| Compound | Space group | System | Method | Result | lab value |
|---|---|---|---|---|---|
| C11H12N4O | #15 | - | r2SCAN + spin-orbit coupling | valence spin splitting 0.00 meV; valence spin splitting coefficient α 0.00 eV Å; conduction spin splitting 0.00 meV; conduction spin splitting coefficient α 0.00 eV Å | - |
| FeCo4Al3 | #123 | - | Meep, on r2SCAN | wire-grid extinction ratio at 365 nm 24.1 dB; wire-grid transmittance at 365 nm 65 % | - |
| CaMn2P2 | P-3m1 | +0.75% uniaxial strain along [0001] | HSE06 | largest spin moment on one atom 4.517 μB | unstrained CaMn2P2 (P-3m1): ordered moment = 4.2 μB (single crystal, for Mn, 6 K, single-crystal neutron diffraction) |
| Ti3NbN | #12 | - | r²SCAN | theoretical band gap 0.00 eV | - |
| Na2UO4 | Cmmm | - | r²SCAN | electron density of states mass 21 m_e; effective density of conduction states at 300 K 2.5e+21 per cm³; distance to the next conduction band 0.17 eV; hole mass 5.3 m_e; hole density of states mass 5.4 m_e; effective density of valence states at 300 K 3.1e+20 per cm³ | - |
| Zr8N5 | P-4m2 | - | r²SCAN | shear modulus 85.8 GPa; Young's modulus 224 GPa; Poisson ratio 0.31; density 6.82 g/cm³; hydrostatic bulk modulus 192 GPa; universal anisotropy index 0.54 | - |
| SrFeRhO6 | P312 | - | r²SCAN | slowest magnon speed 5.5 km/s | - |
| B4NPAs2 | #6 | - | MACE-MPA-0 (machine-learned potential) | lowest optical phonon at the zone centre (negative if imaginary) 144.2 cm⁻¹ | - |